First-principles data

- Sr$_{2}$TiRuO$_{6}$ (space group #87): r2SCAN formation energy per atom -2.77 eV atom⁻¹
- Sr2InTaO6 (space group I4/m), electrons: r²SCAN + SOC thermoelectric power (TEP) at 900 K with doping of 1e+18 per cubic centimetre -729 μV/K, thermoelectric power (TEP) at 900 K with doping of 1e+19 per cubic centimetre -531 μV/K, thermoelectric power (TEP) at 900 K with doping of 1e+20 per cubic centimetre -337 μV/K, thermoelectric power (TEP) at 900 K with doping of 1e+21 per cubic centimetre -167 μV/K
- MoSi2-type Au$_{2}$Al, +1% (001) biaxial strain: WC mean density of states in a window of roughly ±0.2 eV centred on E$_{F}$ 0.249 states/eV per atom, mean magnitude of the group velocity on the Fermi surface 11.39 10⁵ m/s
- V12MnGe3 (space group Pmmm): r2SCAN magnetization 0.055 T, spin polarization at the Fermi level -20 %
- cubic CdO (100)/orthorhombic Ba$_{3}$GeO (010) interface: r²SCAN+rVV10 ideal work of separation 1.07 J/m^2, shortest interatomic distance across the interface 2.24 Å
- scheelite-type silver periodate, electron carriers: r²SCAN + SOC (remark: The undoped crystal's own electrons and holes change the coefficient by 10 μV/K or more up to 10¹⁹ per cm³ at 600 K and up to 10¹⁹ at 900 K, and the second set's often at heavier doping and lower temperature too. Those values hang on the gap, and on giving electrons and holes the same relaxation time. r2SCAN usually makes a gap too narrow. HSE06 gives these bands a gap of 1.62 eV) thermoelectric power (TEP) at 900 K with doping of 1e+18 per cubic centimetre -214 μV/K, thermoelectric power (TEP) at 900 K with doping of 1e+19 per cubic centimetre -208 μV/K, thermoelectric power (TEP) at 900 K with doping of 1e+20 per cubic centimetre -136 μV/K
- HgGeN$_{2}$ (space group #33): r²SCANh formation energy per atom 0.29 eV atom⁻¹
- Ca$_{4}$PdAu$_{3}$ (space group #25): r2SCAN R at λ = 450 nm 45 %, R at λ = 550 nm 49 %, R at λ = 633 nm 55 %, R at λ = 650 nm 54 %
- Mn3TeO6 (space group R-3): r²SCANh theoretical bandgap 2.27 eV [experiment: band gap = 2.6 eV (powder, UV-vis diffuse reflectance)]
- Ba2HfOS3 (space group Immm): r2SCAN upper limit of the phonon spectrum 687 cm-1, highest zone-centre LO frequency 524 cm-1, average phonon frequency ⟨ω⟩ 184 cm-1, Debye temp. (from avg. phonon frequency) 353 K, largest gap in the phonon spectrum 17 cm-1, vibrational energy at 0 K 34.3 meV atom⁻¹
- alpha-cerium sesquisulfide: r2SCAN net spin moment 0.40 μB/atom
- OsOF3 (space group Cmcm): r²SCAN+rVV10 shifted to the HSE06 gap theoretical onset–gap separation (E$_{onset}$ − E$_{gap}$) 0.23 eV, absorption threshold for vertical transitions at α = 10 μm⁻¹ 2.54 eV, 589 nm absorption coefficient due to k-conserving transitions 0.00 per μm, theoretical maximum power conversion efficiency of a 0.5 μm thick solar cell from direct absorption 10.5 %
- tetragonal Sr4SbPBr2 (space group I-4m2): r2SCAN wavenumber of the lowest-lying optical phonon at the Brillouin zone centre (negative if imaginary) 34.58 cm-1, ε$_{∞}$ (isotropic average) 5.440, isotropically averaged refractive index n(λ → ∞) 2.332
- Sr$_{3}$Y$_{3}$ScTe$_{8}$ (space group #166): r²SCAN+rVV10 (remark: metallic, and in good metals electrons carry most of the heat) B/G ratio 1.68, P-wave velocity V$_{P}$ 3.90 km s⁻¹, sound velocity v$_{T}$ (shear mode) 2.25 km s⁻¹, average acoustic velocity 2.49 km s⁻¹, Debye temp. 230 K, glass limit of κ$_{lat}$ 0.45 W/(m K)
- Ac2AsH3 (space group C2/m): r2SCAN electron effective mass along the b axis 0.24 m_e, electron effective mass at 28° from c* 0.36 m_e, m$_{e}$* (9° from [10$\bar{1}$]) 2.9 m_e
- Pt$_{6}$CuZn$_{10}$ (space group #162): r2SCAN ⟨V$_{Bader}$⟩(Pt) 19.9 Å^3, ⟨V$_{Bader}$⟩(Cu) 12.8 Å^3, ⟨V$_{Bader}$⟩(Zn) 11.5 Å^3